In the lab, Pb (Fm-3m) shows a volume of 30.32 Å³/atom (diffraction).
Q: What does RPBE give for face-centered cubic Pb?
A: The mean atomic volume is 33.3 Å³ per atom.